{"compound": "trigonal As1 In3 N1 P1", "space_group": "P3m1", "method": "r²SCAN", "formation enthalpy [eV per atom]": -0.1}
{"compound": "monoclinic O6 Sr3 Te1", "space_group": "P2_1/c", "method": "HSE06", "formation enthalpy [eV per atom]": -2.4}
{"compound": "tetragonal Au5 P1 Zr1", "space_group": "P4/mmm", "method": "r²SCAN", "formation enthalpy [eV per atom]": -0.1}
{"compound": "monoclinic In1 Na4 Sc1 Se8 Y2", "space_group": "C2/m", "method": "PBEsol", "formation enthalpy [eV per atom]": -1.4}
{"compound": "rhombohedral Bi1 O6 Sc3", "space_group": "R3", "system": "non-spin-polarized", "method": "r²SCAN+rVV10", "formation enthalpy [eV per atom]": -3.2}
{"compound": "PtSbSe", "space_group": "P3m1", "method": "WC", "remark": "doubtful: it includes the strain energy of another functional's geometry", "formation enthalpy [eV per atom]": -0.4}
{"compound": "monoclinic B1 Li1 O3 Sr1", "space_group": "P2_1/c", "method": "r²SCAN", "formation enthalpy [eV per atom]": -2.9}
{"compound": "triclinic C2H9ClFeN3O3S", "space_group": "P-1", "method": "r²SCAN+rVV10", "formation enthalpy [eV per atom]": -0.4}
{"compound": "monoclinic C2 F4 S2", "space_group": "P2_1/c", "method": "rVV10", "formation enthalpy [eV per atom]": -1.0}
{"compound": "Na2BeF4", "space_group": "P21/c", "method": "r²SCAN", "formation enthalpy [eV per atom]": -3.2}
{"compound": "γ-AlH3", "method": "r²SCAN", "formation enthalpy [eV per atom]": -0.1, "measured": "formation enthalpy -7.1 kJ/mol (powder, DSC)"}
{"compound": "hexagonal Co2 Y1", "space_group": "P6/mmm", "method": "r²SCAN", "formation enthalpy [eV per atom]": -0.1}
{"compound": "Sc2Co5CuB2", "space_group": "P4/mbm", "method": "r²SCAN", "formation enthalpy [eV per atom]": -0.3}
{"compound": "monoclinic Bi2 Na6 O1", "space_group": "C2/m", "method": "r²SCAN+rVV10", "formation enthalpy [eV per atom]": -0.7}
{"compound": "monoclinic Al1 Ba1 O5 U1", "space_group": "C2/c", "method": "r²SCAN+U", "formation enthalpy [eV per atom]": -3.4}
{"compound": "monoclinic Cu1 O4 U1", "space_group": "P2_1/c", "method": "r²SCAN+U", "formation enthalpy [eV per atom]": -2.5}
{"compound": "triclinic C10H22N4O8", "space_group": "P1", "method": "r²SCAN+rVV10", "formation enthalpy [eV per atom]": -0.6}
{"compound": "rhombohedral B6 Co12 La1", "space_group": "R-3m", "method": "PBEsol", "formation enthalpy [eV per atom]": -0.4}
{"compound": "triclinic Mn1 O12 Sb4", "space_group": "P1", "method": "r²SCAN+U", "formation enthalpy [eV per atom]": -1.5}
{"compound": "InTi4S8", "space_group": "R-3m", "method": "r²SCAN", "formation enthalpy [eV per atom]": -1.4}
{"compound": "tetragonal Ba3 O6 Tl2", "space_group": "I4/mmm", "method": "r²SCAN+rVV10", "formation enthalpy [eV per atom]": -2.0}
{"compound": "zinc-blende BeS", "space_group": "F-43m", "method": "RPBE", "formation enthalpy [eV per atom]": -1.0, "measured": "formation enthalpy -56 kcal/mol (zincblende, 298.15 K, solution calorimetry)"}
{"compound": "orthorhombic Ni4 Sn4 Sr3", "space_group": "Immm", "method": "r²SCAN", "formation enthalpy [eV per atom]": -0.4}
{"compound": "tetragonal Al1 Ga2 Zn1", "space_group": "P4/mmm", "method": "r²SCAN", "formation enthalpy [eV per atom]": 0.1}
{"compound": "orthorhombic Al2 Ba1 F10 Sr1", "space_group": "Imm2", "method": "PBEsol", "remark": "doubtful: it relaxed to a cell whose proportions differ from the given one's by over 8%", "formation enthalpy [eV per atom]": -3.6}
{"compound": "triclinic O24 P6 Te1 V5", "space_group": "P1", "method": "r²SCAN+U", "formation enthalpy [eV per atom]": -2.4}
{"compound": "trigonal Br3 In1 K1", "space_group": "P-3", "method": "r²SCAN+rVV10", "formation enthalpy [eV per atom]": -1.4}
{"compound": "orthorhombic Au5 W1", "space_group": "Cmmm", "method": "r²SCAN", "formation enthalpy [eV per atom]": 0.4}
{"compound": "Y2WMoC3", "space_group": "Cm", "method": "r²SCAN", "formation enthalpy [eV per atom]": -0.4}
{"compound": "trigonal Al3 As2 Bi1", "space_group": "P3m1", "method": "r²SCAN", "formation enthalpy [eV per atom]": -0.4}
{"compound": "monoclinic P1 Te5 Zr4", "space_group": "C2/m", "method": "r²SCAN+rVV10", "formation enthalpy [eV per atom]": -1.2}
{"compound": "monoclinic Ce1 Np1 P4 Sr2", "space_group": "P2/m", "method": "r²SCAN+rVV10", "formation enthalpy [eV per atom]": -1.4}